Tin
Ionization energy: 7.34 eV

Gadolinium
Ionization energy: 6.15 eV

Tungsten
Ionization energy: 7.86 eV

Radium
Ionization energy: 5.28 eV

Indium
Ionization energy: 5.79 eV

Silicon
Ionization energy: 8.15 eV